Simulation summary

[r2SCAN with spin–orbit coupling] monoclinic Sn(NH2)2F2 (C2/m, No. 12), hole carriers: Seebeck coefficient at 900 K and a carrier concentration of 1e+18 cm⁻³ = 776 μV K⁻¹, Seebeck coefficient at 900 K and a carrier concentration of 1e+19 cm⁻³ = 577 μV K⁻¹, Seebeck coefficient at 900 K and a carrier concentration of 1e+20 cm⁻³ = 378 μV K⁻¹, Seebeck coefficient at 900 K and a carrier concentration of 1e+21 cm⁻³ = 176 μV K⁻¹
[r2SCAN+rVV10] monoclinic Sr6As2NS (P2_1/c, No. 14): Sr 4d PDOS at E_F (states/eV/Sr atom) = 0.31, As 4s PDOS at E_F (states/eV/As atom) = 0.020, As 4p PDOS at E_F (states/eV/As atom) = 0.094, N 2p PDOS at E_F (states/eV/N atom) = 0.036, S 3p PDOS at E_F (states/eV/S atom) = 0.038
[r²SCAN] orthorhombic Na3BeAlSi2O8 (P2_12_12, No. 18): mean atomic volume = 11.9 A^3/atom
[r²SCAN] tetragonal Ba-Sc-Mg-Sn compound BaScMgSn2 (I-4m2, No. 119): spin polarization at E_F = -10 %
[HSE] orthorhombic V-Ga-Al compound V3Ga3Al2 (Pmmm, No. 47): lowest Γ-point phonon frequency excluding acoustic modes (imaginary reported as negative) = 118.1 cm⁻¹
[PBE0] wurtzite AlN (P63mc), Be on Al's site next to Ca on Al's site: E_b (positive means attraction) for (Be_Al-Ca_Al)^{0} formed from Be_Al^{0} + Ca_Al^{0} = 0.73 eV, E_b (positive means attraction) for (Be_Al-Ca_Al)^{1-} formed from Be_Al^{1-} + Ca_Al^{0} = 0.65 eV, E_b (positive means attraction) for (Be_Al-Ca_Al)^{2-} formed from Be_Al^{1-} + Ca_Al^{1-} = -0.42 eV
[r²SCAN] Fe15Si (Pm-3m): second-order elastic constant C11 = 226 GPa, second-order elastic constant C12 = 153 GPa, second-order elastic constant C44 = 99.5 GPa
[r²SCAN] Y6SnS5 (C2/m): free-carrier plasma frequency = 3.90 eV, root-mean-square Fermi velocity = 6.11 ×10⁵ m/s, electrical resistivity times electron MFP = 20.6 ×10⁻¹⁶ Ω m², minimum plasma frequency = 3.69 eV, highest plasma frequency ω_p in any direction = 4.23 eV, resistivity × MFP along the best axis = 18.4 ×10⁻¹⁶ Ω m²
[SCAN] cubic Ba-La-Au-Ga compound BaLaAuGa (F-43m, No. 216): density of electronic states g(E) within roughly 0.2 eV on either side of the Fermi level = 0.701 states/eV per atom, Fermi velocity averaged over the Fermi surface = 5.097 10⁵ m/s
[full matrix elements in PBEsol, on HSE06's bands] CdBeSe2 (Pna21): mobility of electrons from a full-matrix-element calculation = 410 cm2/V·s
[GGA-PBEsol] scheelite-type HfSiO4 (I41/a): mean atomic volume = 9.7 A^3/atom; vs lab value: HfSiO4 (I41/amd): volume = 10.73 Å³/atom (diffraction)
[HSE06 with spin–orbit coupling] monoclinic Ca3B2S6 (C2/c, No. 15), hole carriers: Seebeck coefficient at room temperature and a carrier concentration of 1e+18 cm⁻³ = 647 μV K⁻¹, Seebeck coefficient at room temperature and a carrier concentration of 1e+19 cm⁻³ = 448 μV K⁻¹, Seebeck coefficient at room temperature and a carrier concentration of 1e+20 cm⁻³ = 250 μV K⁻¹
[r²SCAN] tetragonal yttrium scandium phosphide Y2ScP2 (P4/mbm, No. 127) (remark: metallic, and in good metals electrons carry most of the heat): B/G = 1.48, longitudinal speed of sound = 6.24 km s⁻¹, S-wave velocity V_S = 3.72 km s⁻¹, Debye velocity = 4.12 km s⁻¹, θ_D = 443 K, κ_L,min = 0.99 W/mK
[r2SCAN+rVV10] triclinic titanium vanadium sulfide Ti2VS6 (P-1, No. 2): density of states at the Fermi level = 0.12 per eV per atom
[r2SCAN with spin–orbit coupling] KLiTe (P4/nmm), electrons: peak τ-scaled power factor σS²/τ at room temperature under the constraint abs(S) ≥ 100 μV K⁻¹ = 2.1 ×10¹⁰ W/(m K² s), peak τ-scaled power factor σS²/τ at 600 K under the constraint abs(S) ≥ 100 μV K⁻¹ = 5.8 ×10¹⁰ W/(m K² s)
[r2SCAN with HSE06's shift] Al0.54Ti0.46Ox glass (remark: a learned potential made the glass): calculated Tauc bandgap E_g = 4.228 eV, n(633 nm) = 2.043
[r²SCAN] rhombohedral aluminum vanadium oxide Al3VO7 (R3m, No. 160): calculated band gap = 3.64 eV
[r2SCAN+U] orthorhombic Na2UO2(BO3) (Cmcm, No. 63), (001) face, top layer a half-occupied layer of Na, then O: shift of the outer Na atoms toward the vacuum, relative to the slab midplane = -0.49 Å
[r²SCAN] monoclinic Sr2SiGeO6 (P2_1, No. 4): bulk modulus = 62 GPa
[r²SCAN] Al17O21N3 (P1): conduction-band Fröhlich electron–phonon coupling constant = 1.50, e⁻ polaron binding energy = 157 meV, electron polaron mass = 0.52 m_e, hole Fröhlich coupling constant = 7.11, average LO phonon energy = 102 meV
[HSE] α-quartz SiO2, complex formed by carbon at the oxygen position and gallium at the silicon position (C_O–Ga_Si) (remark: C_O–Ga_Si(+1) has rearranged away from the named sites; C_O–Ga_Si can rearrange into a lower defect): metastable ε(2+/1+) − E_v = 1.04 eV, metastable E_c − ε(2+/1+) = 6.74 eV
[r²SCAN] cubic strontium magnesium niobium oxide Sr4MgNb3O12 (Im-3m, No. 229): strontium electric field gradient (V_zz) = -2.08 ×10²¹ V/m², η_Q(Sr) = 0.00, Sr quadrupolar coupling constant C_Q (absolute value) = 15.4 MHz, position of the highest-frequency peak in the strontium NQR spectrum = 2.56 MHz, magnesium electric field gradient (V_zz) = 0.00 ×10²¹ V/m², niobium electric field gradient (V_zz) = -11.5 ×10²¹ V/m²
[r²SCAN] orthorhombic La3NS3 (Pnma, No. 62): static ε_r = 20.0
[r2SCAN with spin–orbit coupling] orthorhombic potassium sodium gallium oxide KNa2GaO3 (Pnma, No. 62): r2SCAN gap with SOC = 3.32 eV
[r²SCAN] cubic strontium magnesium platinum oxide Sr2MgPtO6 (Fm-3m, No. 225): unscreened free-electron (Drude) plasma energy = 1.99 eV, lowest volume plasmon energy E_p = 1.29 eV, width of the transparency window above the plasmon = 0.00 eV, solar absorptance of an opaque sample = 73 %, T_vis of a 10 nm film = 87 %, mean imaginary dielectric constant ε₂ due to interband transitions at wavelengths of 800 to 2500 nm = 8.4
[rVV10] trigonal Hf2PtSSe5 (P3m1, No. 156), under an applied pressure of 4 GPa: mean atomic volume = 22.1 A^3/atom
[r2SCAN+rVV10] monoclinic Rb6Sn5I6F10 (C2/m, No. 12): m_e* (DOS) = 2.0 m_e, conduction band effective density of states N_c at room temperature = 7.2e+19 cm^-3, energy offset of the second conduction band from the first = 0.75 eV, effective mass of a hole (m*_h) = 0.60 m_e, m_h* (DOS) = 2.3 m_e, VB effective density of states at room temperature = 8.9e+19 cm^-3
[r2SCAN+rVV10 with HSE06 band edges] RbLaS2(10-14) [R-3m]/ZrCoBi(110) [F-43m] interface: VBM of RbLaS2 relative to ZrCoBi = -2.09 eV, CBM of RbLaS2 relative to ZrCoBi = 0.0396 eV
[r²SCAN] tetragonal lead titanium oxide Pb2TiO4 (I4/mmm, No. 139), under an applied pressure of 6 GPa: mean atomic volume = 13.5 A^3/atom
[PBEsol+DMFT] CoCu3In2 (Cm): largest screened d-shell local moment in the paramagnetic phase = 0.703 μB, maximum short-time (τ = 0) d-shell moment = 1.492 μB, quasiparticle mass renormalisation = 1.869
[r²SCAN] trigonal Zr-Mn compound Zr2Mn (P-3m1, No. 164): net magnetization = 0.00 Bohr magnetons per atom
[r²SCAN] EuV2PoO8 (I-4m2): mean atomic volume = 13.9 A^3/atom